First-principles data

When BaGa2O3S (Imm2, no. 44) is calculated with r2SCAN, the constant-volume heat capacity at 50 K is 37.1 J/(mol K), the constant-volume heat capacity at 100 K is 76.3 J/(mol K), the constant-volume heat capacity at 200 K is 120.4 J/(mol K), the constant-volume heat capacity at 298 K is 142.1 J/(mol K), the constant-volume heat capacity at 600 K is 164.5 J/(mol K) and the constant-volume heat capacity at 1000 K is 170.8 J/(mol K).
We ran r2SCAN on Li3CeSb2 (P-3m1) and found that its constant-volume heat capacity at 50 K is 45.0 J/(mol K), its constant-volume heat capacity at 100 K is 86.4 J/(mol K), its constant-volume heat capacity at 200 K is 123.6 J/(mol K), its constant-volume heat capacity at 298 K is 136.2 J/(mol K), its constant-volume heat capacity at 600 K is 145.8 J/(mol K) and its constant-volume heat capacity at 1000 K is 148.2 J/(mol K).
We ran r2SCAN+rVV10 on TlFeSe2 (C2/m, no. 12) and found that its constant-volume heat capacity at 50 K is 50.8 J/(mol K), its constant-volume heat capacity at 100 K is 73.6 J/(mol K), its constant-volume heat capacity at 200 K is 90.4 J/(mol K), its constant-volume heat capacity at 298 K is 95.2 J/(mol K), its constant-volume heat capacity at 600 K is 98.4 J/(mol K) and its constant-volume heat capacity at 1000 K is 99.2 J/(mol K).
When K4BaSi3O9 (Ama2, no. 40) is calculated with r2SCAN, the constant-volume heat capacity at 50 K is 88 J/(mol K), the constant-volume heat capacity at 100 K is 177 J/(mol K), the constant-volume heat capacity at 200 K is 267 J/(mol K), the constant-volume heat capacity at 298 K is 316 J/(mol K), the constant-volume heat capacity at 600 K is 382 J/(mol K) and the constant-volume heat capacity at 1000 K is 408 J/(mol K).
We ran r2SCAN+U on CoPdF6 (R-3, no. 148) and found that its constant-volume heat capacity at 50 K is 25.6 J/(mol K), its constant-volume heat capacity at 100 K is 73.6 J/(mol K), its constant-volume heat capacity at 200 K is 135.2 J/(mol K), its constant-volume heat capacity at 298 K is 163.2 J/(mol K), its constant-volume heat capacity at 600 K is 188.8 J/(mol K) and its constant-volume heat capacity at 1000 K is 195.2 J/(mol K).
We ran r2SCAN+rVV10 on As2Te3O11 (P-1, no. 2) and found that its constant-volume heat capacity at 50 K is 58 J/(mol K), its constant-volume heat capacity at 100 K is 133 J/(mol K), its constant-volume heat capacity at 200 K is 237 J/(mol K), its constant-volume heat capacity at 298 K is 296 J/(mol K), its constant-volume heat capacity at 600 K is 365 J/(mol K) and its constant-volume heat capacity at 1000 K is 386 J/(mol K).
When MoAl5 (P6322) is calculated with r2SCAN, the constant-volume heat capacity at 50 K is 12.0 J/(mol K), the constant-volume heat capacity at 100 K is 56.4 J/(mol K), the constant-volume heat capacity at 200 K is 111.0 J/(mol K), the constant-volume heat capacity at 298 K is 130.2 J/(mol K), the constant-volume heat capacity at 600 K is 144.6 J/(mol K) and the constant-volume heat capacity at 1000 K is 147.6 J/(mol K).
In experiments on Y2Cu2O5 (Pna21), the heat capacity is 184.3 J/(mol K) (powder, 298.15 K, adiabatic calorimetry). When Y2Cu2O5 (Pnma) is calculated with r2SCAN, the constant-volume heat capacity at 50 K is 29.7 J/(mol K), the constant-volume heat capacity at 100 K is 79.2 J/(mol K), the constant-volume heat capacity at 200 K is 147.6 J/(mol K), the constant-volume heat capacity at 298 K is 180.9 J/(mol K), the constant-volume heat capacity at 600 K is 211.5 J/(mol K) and the constant-volume heat capacity at 1000 K is 219.6 J/(mol K).